Computed values

| crystal | space group | observed | method | result |
|---|---|---|---|---|
| monoclinic TiV₅C₆ | C2/m | - | DFT-r2SCAN | V–C nearest-neighbor distance 2.06 Å; Ti–C nearest-neighbor distance 2.10 Å |
| Nb3Ir4Ge4 | Immm | - | SevenNet-l3i5 (machine-learned potential) | wavenumber of the lowest-lying optical phonon at the Brillouin zone centre (negative if imaginary) -43.07 cm^-1 |
| tetragonal NaMg₄Pd₅ | P4/mmm | - | DFT-r2SCAN | average net Bader charge per Na atom 0.76 e; average net Bader charge per Mg atom 1.58 e; average net Bader charge per Pd atom -1.42 e |
| orthorhombic Ag₇Ga₂Al₂ | Imm2 | - | DFT-r2SCAN | per-atom electron population of the occupied Ag(4d) states 9.8; normalized first moment of the occupied Ag 4d projected density of states about EF -5.35 eV; per-atom electron population of the occupied Ga(4s) states 1.4; normalized first moment of the occupied Ga 4s projected density of states about EF -6.72 eV; per-atom electron population of the occupied Ga(4p) states 2.6; normalized first moment of the occupied Ga 4p projected density of states about EF -3.45 eV |
| monoclinic UCrP | P2₁/m | - | DFT-r2SCAN | plasma energy ħω_p 1.93 eV; root mean square (RMS) electron velocity on the Fermi surface 1.89 ×10⁵ m/s; ρ0λ product 26.0 ×10⁻¹⁶ Ω m²; lowest free-carrier plasma energy 1.27 eV; largest intraband plasma frequency 2.32 eV; ρλ product along the best axis 18.3 ×10⁻¹⁶ Ω m² |
| monoclinic FeCO₃ | C2/c | - | r2SCAN+U | energy separation to the next valence band of the same spin 0.00 eV |
| rhombohedral Be₂Mg₂Se₃Te | R3m | - | N12 | wavenumber of the lowest-lying optical phonon at the Brillouin zone centre (negative if imaginary) 17.99 cm^-1 |
| cubic BaNbO₃ | - | volume = 13.18 Å³/atom (diffraction) | OFR2 | average volume per atom 14 Å3/atom |
| BaGeSi | Pmmm | - | DFT-r2SCAN | incompressibility 37 GPa |
| La2Ga3Si | Pmm2 | - | DFT-r2SCAN | width of the hyperbolic frequency range 0.00 eV; mean ε2 over 800–2500 nm (interband only, no Drude term) 17 |
| hexagonal LaPdCu₄ | P6̄m2 | - | DFT-r2SCAN | average Bader volume of La 20.9 Å^3; average Bader volume of Pd 18.2 Å^3; average Bader volume of Cu 14.4 Å^3 |
| monoclinic Ac₂NiCrO₆ | C2/m | - | r2SCAN+U | ΔEf -2.9 eV per atom |